{"compound": "perovskite CaRuO3", "measured": "volume 11.29 Å³/atom (diffraction)", "method": "r²SCAN", "volume per atom [Å³ per atom]": 11.3}
{"compound": "pyrochlore Y2Pt2O7", "method": "r²SCAN", "volume per atom [Å³ per atom]": 12.0}
{"compound": "Zr3Sn", "space_group": "No. 221", "measured": "Zr3Sn (Pm-3n): volume 22.31 Å³/atom (diffraction)", "method": "r²SCAN", "volume per atom [Å³ per atom]": 22.3}
{"compound": "HoCoNi2B2", "space_group": "Cmmm", "method": "r²SCAN", "volume per atom [Å³ per atom]": 10.8}
{"compound": "NaCl-type AmS", "method": "r²SCAN", "volume per atom [Å³ per atom]": 24.2}
{"compound": "Mg3MnSe4", "space_group": "No. 13", "method": "r²SCAN", "volume per atom [Å³ per atom]": 20.4}
{"compound": "BiSbSe2Te", "space_group": "No. 8", "method": "LDA", "volume per atom [Å³ per atom]": 28.3}
{"compound": "Ba8Au3In2", "space_group": "No. 65", "method": "r²SCAN", "volume per atom [Å³ per atom]": 42.5}